DFT results

HfSnO4 (Cmmm, orthorhombic)
functional: r²SCAN
√⟨u²⟩ per Cartesian component for Hf at 0 K: 0.028 Å
√⟨u²⟩ per Cartesian component for Sn at 0 K: 0.029 Å
√⟨u²⟩ per Cartesian component for O at 0 K: 0.053 Å

P_Si at the Er3Si5(11-21)/Si(001) interface, 1.69×10¹⁴ per cm²
functional: HSE
remark: a lone dopant may differ; an idealized interface; the same calculation in r2SCAN failed its lab check
energy with respect to the main interfacial site when replacing Si in the silicon interior: 1.39 eV
energy difference ΔE (substitutional site in the 3rd Si atomic plane minus main interfacial site): 0.80 eV
E(Si site, 1st atomic layer of Er3Si5) − E(main interface site): 0.00 eV
E_rel (replacing Si, Er3Si5 atomic layer 3, ref. main interface site): 0.09 eV
site energy when replacing silicon in the interior of Er3Si5, with the main interface site taken as zero: 0.57 eV

ZnSnBi2 (I-42d, tetragonal)
functional: GGA-PBEsol
bulk modulus B: 40 GPa

wurtzite ZnTe (P6_3mc, hexagonal)
functional: r²SCAN+SOC
ratio of electrical conductivity to relaxation time at 900 K without doping: 0.00014 ×10¹⁸ per Ω m s

CoNi5 (Amm2, orthorhombic)
functional: r²SCAN
shear modulus μ: 87.9 GPa
tensile modulus: 233 GPa
Poisson coefficient: 0.33
crystallographic density D_x: 9.25 g cm⁻³
hydrostatic bulk modulus: 223 GPa
universal elastic anisotropy index: 0.37

MgFe2SnO6 (R3), at 300 K
functional: r²SCAN+U
phononic part of the thermal conductivity: 10 W/m·K
κ_L (isotopically pure): 10 W/m·K
κ_lat (grain size 100 nm): 5.7 W/m·K
lattice component of thermal diffusivity: 3.5 mm²/s
heat capacity at constant volume (C_v): 2.93 MJ/(m³ K)
C_v-weighted anharmonic phonon linewidth as % of frequency: 1.5

BaZrGe2O7 (C2, monoclinic)
functional: HSE
high-frequency dielectric constant ε_∞: 3.36
refractive index: 1.83
birefringence: 0.052
sub-bandgap reflectance: 0.087
electronic polarizability: 16.8 Å³ per formula unit

Sr2BiAlS5 (Cmc2_1, orthorhombic)
functional: r²SCAN
remark: signs depend on the cell's orientation
r51^el: 0.02 pm/V
r23^el: -0.68 pm/V
r33^el: -0.33 pm/V
r13^el: 0.02 pm/V
r42^el: -0.72 pm/V

CaMgAuIn (Cmc21), (010) surface, 10.4 Å film
functional: r²SCAN
surface energy per unit area: 0.8 J/m^2

Tl3US4 (Cmmm, orthorhombic)
functional: r²SCAN+rVV10
shear modulus μ: 19.3 GPa
tensile modulus: 49.6 GPa
Poisson coefficient: 0.28
crystallographic density D_x: 7.31 g cm⁻³
hydrostatic bulk modulus: 37.7 GPa
universal elastic anisotropy index: 0.65

Al2MoO6 (P4_2/mnm, tetragonal), samarium substitutional on molybdenum (Sm(Mo)), in the growth that favours it most
functional: r²SCAN with HSE06 band edges
remark: further charges may be stable
formation energy (charge -2, Fermi level at VBM): 10.08 eV
formation energy (charge -3, Fermi level at VBM): 11.17 eV

alpha-PbO2-type SnO2 (Pbcn), no spin
functional: r²SCAN+rVV10
mean atomic volume: 12 Å^3/atom
experiment: SnO2 (P42/mnm): volume = 11.92 Å³/atom (diffraction)